Computed values

Within r²SCAN, Pd₅InAs [#123] is found to have a volume of 16.2 Å3/atom.
Ba8CuGa2 [C2/m] was studied in PBEsol, where its volume equals 39.2 Å3/atom.
LiCu₇O₄ [#12] was studied in r²SCAN, where its volume equals 12.7 Å3/atom.
Within r²SCAN, SrLa₂Ga₆ [#191] is found to have a volume of 24.5 Å3/atom.
Co₂NiIrAl₄ [#166] was studied in r²SCAN, where its volume equals 12.2 Å3/atom.
MgTi₂Pt₉ [#123] was studied in r²SCAN, where its volume equals 15.1 Å3/atom.
Cd3Hg2SSe4 [R3m] was studied in PBEsol, where its volume equals 27.7 Å3/atom.
V₄CP₂N [#164] was studied in r²SCAN, where its volume equals 11.0 Å3/atom.
Within r²SCAN+rVV10, Ba₆Au₂Zn [#69] is found to have a volume of 41.1 Å3/atom.
Within r²SCAN, TlBa2LaF8 [I-4m2] is found to have a volume of 19.1 Å3/atom.
Within r²SCAN, NaLi₂RhH₆ [#164] is found to have a volume of 11.6 Å3/atom.
Within TM, InAl₂GaAsSb₃ [#6] is found to have a volume of 28.4 Å3/atom.
C7H9NO3 [P212121] was studied in r²SCAN+rVV10, where its volume equals 8.6 Å3/atom.
BaAgP [#194] was studied in r²SCAN+D3(BJ), where its volume equals 25.8 Å3/atom. In experiments on BaAgP (P63/mmc), the volume is 25.76 Å³/atom (diffraction).
Within r²SCAN, BiSc2TeO8 [Cmmm] is found to have a volume of 12.6 Å3/atom.
Within r²SCAN+rVV10, BaBi₂V₄O₁₆ [#147] is found to have a volume of 15.1 Å3/atom.
TlAgSe₂ [#162] was studied in revPBE, where its volume equals 30.7 Å3/atom. Experimentally, it has a volume of 28.01 Å³/atom (diffraction).
Within HSE06, cristobalite-type boron phosphate is found to have a volume of 10.7 Å3/atom. In experiments on it, the volume is 10.38 Å³/atom (diffraction).
Within HISS, Pd₄Ag₃ [#139] is found to have a volume of 16.0 Å3/atom.
silver tungsten sulfide [#121] was studied in LDA, where its volume equals 22.3 Å3/atom.
Within r²SCAN, Mg2Au2In [P4/mbm] is found to have a volume of 19.5 Å3/atom.
Ag2Zn5 [R-3m] was studied in r²SCAN, where its volume equals 15.0 Å3/atom.
Within r²SCAN+rVV10, BaSrMgBi₂ [#36] is found to have a volume of 36.9 Å3/atom.
IrGe₄ [#152] (+1% [11-20] uniaxial strain) was studied in SevenNet-l3i5 (machine-learned potential), where its volume equals 18.1 Å3/atom.